Computed values

| Crystal | Symmetry | Case | expt. | Method | Remark | Result |
|---|---|---|---|---|---|---|
| cubic NS$_{3}$Sc$_{4}$ | Pm$\bar{3}$m | - | - | DFT (LDA) | - | calculated band gap 0.0 eV |
| tetragonal CuF$_{5}$Rb$_{3}$ | P4/mbm | - | - | DFT-r2SCAN | - | density 4.18 g/cm³; energy above competing phases 7 meV/atom; cohesive energy 3.78 eV/atom |
| orthorhombic O$_{6}$SrTa$_{2}$ | Pbam | - | O6SrTa2 (phase not stated): static permittivity 110 | DFT-r2SCAN | - | static dielectric constant 38 |
| RhSi | P21/c | (010) surface, 4.6 Å film | - | DFT-PBE | - | density of states within about 0.2 eV of the Fermi level 0.428 states/eV per atom |
| As2TeS2 | P21/c | - | - | r²SCAN+rVV10 | - | static dielectric constant 12 |
| beta-GaSe | - | sheet, 4-layer slab | GaSe (P-6m2): surface ionisation energy 5.4 eV (ultraviolet photoemission in ultrahigh vacuum) | HSE06@PBE | - | surface ionization energy 5.6 eV |
| monoclinic F$_{3}$SnTl | Pc | - | - | r²SCAN+rVV10 | - | shear modulus 5.4 GPa |
| Ba2FeTaO6 | P4/mmm | element: Fe | - | r²SCAN+U+V | - | mean U by linear response in r2SCAN 5.65 eV; mean V to the ligands by linear response in r2SCAN 1.26 eV |
| triclinic CoCrO$_{7}$V | P$\bar{1}$ | element: Li | - | r²SCAN+U | - | mean binding energy of Li in the voids 4.24 eV per atom; mean voltage on filling with Li 4.24 V; swelling on filling with Li 11.5 %; Li atoms taken up per formula unit 1; energy above rivals once filled with Li 20 meV per atom |
| tetragonal GeS$_{4}$Sn | I4$_{1}$/a | sheet, 1L | - | PBE+D3(BJ) | - | cleavage energy 0.3 J/m2 |
| Na3MnS4 | P-421c | - | - | DFT-r2SCAN | - | largest atomic moment 1.90 μB; magnetisation 0.00 T; lead of parallel spins over the best other order -21 meV per magnetic atom |
| orthorhombic Na$_{2}$Se$_{3}$ | Cmc2$_{1}$ | - | - | r²SCAN+rVV10 | - | density 3.90 g/cm³; cohesive energy 2.85 eV/atom |
| orthorhombic IrSe$_{3}$Y | Cmcm | - | - | DFT-r2SCAN | - | volume 21 Å³/atom |
| 15R-CSi | - | biaxially strained by +1% in the (0001) plane | unstrained CSi (15R, R3m): highest zone-centre phonon 965 cm⁻¹ (Raman) | DFT-r2SCAN | without LO-TO splitting | highest zone-center phonon frequency 936 cm-1 |
| TiBeH | P4/nmm | - | - | DFT-r2SCAN | - | calculated band gap 0.0 eV |
| orthorhombic Cu$_{2}$MnO$_{4}$ | Imma | - | - | r²SCAN+U | - | density 5.79 g/cm³; energy above competing phases 17 meV/atom; states at Fermi level 0.15 per eV per atom |